Ag2AuZn3 in R-3m, no. 166 by DFT-LDA => DOS near EF (about ±0.2 eV) 0.277 states/eV per atom
W2TaNbC4 in Pmmm by r²SCAN+SOC => DOS near EF (about ±0.2 eV) 0.403 states/eV per atom
HfZr4C5 in I4/mmm, no. 139, (110) slab, film thickness 4.7 Å by r²SCAN => DOS near EF (about ±0.2 eV) 0.082 states/eV per atom
L12-ordered Fe3Pt by SCAN => DOS near EF (about ±0.2 eV) 0.966 states/eV per atom, mean Fermi speed 3.085 10⁵ m/s, electron spin polarization in an energy window around EF -78.89 %, largest on-site spin moment 3.039 μB [experiment: ordered moment 2.7 μB (for Fe)]
YPtAl in P-62m, no. 189 by vdW-DF-C09 (remark: doubtful: the average over energy may be far from the value at the Fermi level itself, and can even change the other way) => DOS near EF (about ±0.2 eV) 0.684 states/eV per atom
IrAg2Cu3 in P2/m, no. 10 by GGA-PBEsol => DOS near EF (about ±0.2 eV) 0.599 states/eV per atom, VRH shear modulus G 51.37 GPa, Young's modulus (Voigt–Reuss–Hill average) 140.4 GPa, ν_VRH 0.366, longitudinal wave speed cL in a polycrystal 4.466 km/s, transverse sound velocity vt of the polycrystalline aggregate 2.050 km/s
CuFePb in P4/nmm, no. 129, fixed CuFeSb cell by r²SCAN => DOS near EF (about ±0.2 eV) 0.642 states/eV per atom, electron spin polarization in an energy window around EF -48.15 %, largest on-site spin moment 2.878 μB
In3PSb2 in P-3m1, no. 164, (11-20) slab, film thickness 8.0 Å by MS-B86bl => DOS near EF (about ±0.2 eV) 0.505 states/eV per atom
Ca2ZnIn2 in C2/m by SG4 => DOS near EF (about ±0.2 eV) 0.564 states/eV per atom
La2RuSe in P4/mmm by DFT-LDA => DOS near EF (about ±0.2 eV) 0.522 states/eV per atom
CoNi3Cu2 in P4mm, no. 99, (110) slab, film thickness 3.5 Å by HSE => DOS near EF (about ±0.2 eV) 0.218 states/eV per atom
Zr4CrZn3 in P4/mmm, no. 123 by r²SCAN => DOS near EF (about ±0.2 eV) 0.737 states/eV per atom, VRH shear modulus G 42.54 GPa, Young's modulus (Voigt–Reuss–Hill average) 113.9 GPa, C11 173.9 GPa, C12 91.04 GPa, C13 96.82 GPa
TiPd2, (001) film, about 9 Å thick by GGA-PBEsol => DOS near EF (about ±0.2 eV) 1.007 states/eV per atom
CaRu2S5O in Cm, no. 8 by M11-L => DOS near EF (about ±0.2 eV) 0.398 states/eV per atom
In2GaP2As in Immm, no. 71 by MS2 => DOS near EF (about ±0.2 eV) 0.511 states/eV per atom
MgZr2Rh in P4mm, no. 99 by rSCAN => DOS near EF (about ±0.2 eV) 0.469 states/eV per atom, mean Fermi speed 4.208 10⁵ m/s
Mg3VRh4 in R-3m, no. 166 by GGA-PBEsol => DOS near EF (about ±0.2 eV) 0.440 states/eV per atom, VRH shear modulus G 75.59 GPa, Young's modulus (Voigt–Reuss–Hill average) 195.1 GPa, C11 258.2 GPa, C12 106.7 GPa, C13 97.78 GPa
Ir4RhAl5 in P4/mmm, no. 123, (110) slab, film thickness 8.5 Å by HSE => DOS near EF (about ±0.2 eV) 0.241 states/eV per atom
Nb2TiAu2 in I4/mmm, no. 139 by GGA-PBEsol => DOS near EF (about ±0.2 eV) 0.923 states/eV per atom, VRH shear modulus G 46.62 GPa, Young's modulus (Voigt–Reuss–Hill average) 128.8 GPa, C11 202.6 GPa, C12 177.6 GPa, C13 153.7 GPa
ZrHf2W in P4/mmm, no. 123 by MS-PBEl => DOS near EF (about ±0.2 eV) 1.382 states/eV per atom, mean Fermi speed 3.894 10⁵ m/s
Sr2HfBiO6 in P21/c, no. 14, (010) slab, film thickness 8.9 Å by GGA-PBEsol (remark: doubtful: a missing or small moment may come from starting with too little spin, or none) => DOS near EF (about ±0.2 eV) 0.220 states/eV per atom
Ba4Ni in Fdd2, no. 43 by GGA-PBEsol => DOS near EF (about ±0.2 eV) 0.871 states/eV per atom
Y4IrSe3 in Cmmm, no. 65, fixed Y4IrS3 cell by TM => DOS near EF (about ±0.2 eV) 0.602 states/eV per atom
Au2PSe4 in I-42m, no. 121 by MS1 => DOS near EF (about ±0.2 eV) 0.695 states/eV per atom